Simulation summary

At the r2SCAN+rVV10 level, IrSbTe4 in P21/c shows a net magnetization of 0.00 Bohr magnetons per atom. According to r2SCAN+U+rVV10, Ag2Cl8CrCs in P-1 has an EFG Vzz (Cr) of -1.82 ×10²¹ V/m², a (Vxx − Vyy)/Vzz at the Cr site of 0.35, an absolute value of the nuclear quadrupole coupling constant of chromium of 6.60 MHz and a highest NQR transition frequency for Cr of 3.37 MHz. According to r2SCAN+rVV10, GaNaTe2 in I4/mcm has an electron effective mass mn* (density of states) of 0.22 m0, an electron effective density of states (Nc) at room temperature of 2.7e+18 per cm³, a ΔE to next CB of 2.70 eV, a mh* of 0.52 m0, a density of states effective mass of holes of 1.5 m0 and a 300 K effective density of valence-band states NV of 4.4e+19 per cm³. At the PBEsol+DMFT level, Ti substituting for Cu in chalcostibite CuSbS2 in Pnma (25% Ti) shows a largest screened d-shell local moment in the paramagnetic phase of 0.323 Bohr magnetons and a largest instantaneous d-shell magnetic moment of 1.564 Bohr magnetons. At the r2SCAN with spin–orbit coupling level, BaP10 in Cmc21 shows a Seebeck coefficient Sb of the undoped material at 900 K of -166 uV/K. According to r²SCAN, InPd2Pt6 in P42/mnm has an intraband plasma frequency of 4.52 eV, a root mean square (RMS) electron velocity on the Fermi surface of 3.49 ×10⁵ m/s, a figure of merit ρ0λ of 9.99 ×10⁻¹⁶ Ω m², a minimum plasma energy ħω_p of 4.45 eV, a highest plasma frequency ωp in any direction of 4.56 eV and a figure of merit ρλ along the optimal transport axis of 9.63 ×10⁻¹⁶ Ω m². At the PET-OMat-S+D3(BJ) (machine-learned potential) level, BeLiSb in P63mc shows a formation energy of -0.27 eV per atom. At the HSE06 with spin–orbit coupling level, hole carriers in Hf3N6P in Cmc21 shows a largest ratio of power factor to scattering time at room temperature of 0.24 ×10¹⁰ W/(m K² s), a largest ratio of power factor to scattering time at 600 K of 0.98 ×10¹⁰ W/(m K² s) and a largest ratio of power factor to scattering time at 900 K of 2.4 ×10¹⁰ W/(m K² s). At the r2SCAN+U shifted to the HSE06 gap level, CrO3V in P1 shows a zero-frequency electronic refractive index of 2.33, a clamped-ion dielectric permittivity ε(∞) of 5.44, an index of refraction n for 589 nm light of 2.47, a long-wavelength Δn of 0.052, a double refraction for 589 nm light of 0.104 and an optical absorption edge at 1 μm⁻¹ (direct transitions only) of 2.55 eV. At the r2SCAN shifted to the HSE06 gap level, Ba5PuN4H2 in Amm2 shows a calculated excess of the optical onset over the energy gap of 0.11 eV, an optical absorption edge at 10 μm⁻¹ (direct transitions only) of 2.75 eV, an α at 589 nm (direct transitions only) of 0.00 per μm and a η_max of an ideal 0.5 μm thick solar cell (direct transitions only) of 18.0 %. At the HSE06, with r2SCAN's spin-orbit correction and a shift set by hand level, ordered In0.75Al0.25P in I-42m (light: 638, lifetime: 1, gap: HSE06, bands: semilocal, shift: -0.08) (remark: with an input set by hand) shows a calculated cell absorber Eg of 1.90 eV. In the lab, In0.75Al0.25P (alloy, P63mc) shows a band gap of 2.05 eV (nanostructure, 300 K, cathodoluminescence). At the mBEEF level, ordered Sc0.25Ga0.25Al0.5N in Cmmm (+2% biaxial strain in the (100) plane) shows a volume per atom of 9.7 Å³ per atom. At the PBEsol+D3(BJ) level, AgAlSe2 in P3m1 (-1.5% uniaxial strain along [1-100]) shows a calculated bandgap energy of 0.89 eV. Experimentally, unstrained AgAlSe2 (I-42d) has a band gap of 2.7 eV (powder, diffuse reflectance). According to r²SCAN, ordered YAs0.25P0.75 in Cmmm has an intraband plasma frequency of 1.55 eV, a root mean square (RMS) electron velocity on the Fermi surface of 5.39 ×10⁵ m/s, a figure of merit ρ0λ of 115 ×10⁻¹⁶ Ω m², a minimum plasma energy ħω_p of 1.48 eV, a highest plasma frequency ωp in any direction of 1.68 eV and a figure of merit ρλ along the optimal transport axis of 101 ×10⁻¹⁶ Ω m². At the PET-OMAD-S (machine-learned potential) level, LiNa2Pb in F-43m shows a compression modulus of 18 GPa. At the r²SCAN level, 2H delafossite CuGaO2 shows an O 2p electron count per atom (filled states) of 5.0 and a mean energy of the filled oxygen 2p states measured from the valence band edge of -4.89 eV.